At the r2SCAN+rVV10 level, BeCN2 (Cc) shows a theoretical band gap of 2.63 eV.
According to PBEsol, NaCu$_2$ (P6/mmm) has an elastic constant C44 of 23.75 GPa, a Drude plasma energy (mean over directions) of 6.454 eV, a Drude plasma energy (in the basal plane) of 7.099 eV, a Drude plasma energy (along c) of 4.916 eV, a resistivity times mean free path, ρλ (mean over directions) of 11.77 10⁻¹⁶ Ω m² and a resistivity times mean free path, ρλ (in the basal plane) of 9.659 10⁻¹⁶ Ω m².
According to rev-vdW-DF2, Sn2SSe (Pmc21) has a lattice constant a of 4.109 Å, a lattice constant b of 4.417 Å, a lattice constant c of 11.52 Å, a density of 5.537 g/cm³, a mean distance to the nearest neighbour of 2.694 Å and a mean spacing of the layers of 5.758 Å.
At the HSE06 level, VReO6 (R3) shows a theoretical band gap of 3.32 eV.
At the PBEsol level, MoCoAgCu (F-43m) shows a lowest optical phonon at the zone centre (negative if imaginary) of 165.0 cm⁻¹.
At the VASP (PBEsol with hybrid band edges) level, WSe$_2$ grown at 800 °C with anion share 0, incorporating 10% WS$_2$ and 10^19.42 niobium atoms per cm³ shows a log10 of the holes per cm³ of 18.53, a log10 of the solubility per cm³ of 20.28 and a supersaturation of -0.440 eV.
At the DD-RSH-CAM with spin-orbit coupling level, PbBrCl3 (C2/m) shows a theoretical excess of the least direct gap over the band gap by DD-RSH-CAM of 0.14 eV.
According to PET-MAD-S 1.6 (machine-learned potential), Sc$_2$GaAlN$_4$ (R3m) has a lowest optical phonon at the zone centre (negative if imaginary) of 115.6 cm⁻¹.
According to PBEsol, Ti$_2$Ga (P6$_3$/mmc) ((0001) in-plane biaxial strain of -4.5%) has a volume of 14.6 Å³/atom. Experiment gives unstrained Ti2Ga (P63/mmc) a volume of 16.15 Å³/atom (diffraction).
According to r2SCAN, Cu2MoSe4 (I-42m) has a net moment of 0.00 μB/atom.
According to PBEsol, zinc-blende BeS (F-43m) (under an applied pressure of 6 GPa) has a mean lattice thermal conductivity at 300 K of 265.6 W/(m K) and a mean lattice thermal conductivity at 300 K with a single isotope of each element of 312.7 W/(m K).
According to r2SCAN+rVV10, Zr$_2$Si$_3$Te (Cmcm) has a net moment of 0.00 μB/atom.
According to HSE06, MgBe2P2 (P-3m1) has a volume of 14.2 Å³/atom.
At the r2SCAN+U+rVV10 level, FeThI5Br (P-1) shows a volume of 42.1 Å³/atom.
According to PBEsol, the (11-20) surface of Ni2Ge (P63/mmc) (4.0 Å film) has a density of states within about 0.2 eV of the Fermi level of 1.054 states/eV per atom.
At the PBEsol+DMFT at 600 K with a fixed double counting, paramagnetic level, In$_2$CrS$_4$ (I4$_1$/amd) (double counting: fixed, kelvin: 600) shows a paramagnet's gap by DMFT of 0.0 eV, a mass enhancement by DMFT of 2.1, an electronic heat capacity coefficient γ by DMFT, per formula unit of 24.0 mJ/(mol K²), a paramagnet's largest lasting local moment along one axis by DMFT of 4.0 μB and a largest instantaneous local moment along one axis by DMFT of 4.07 μB.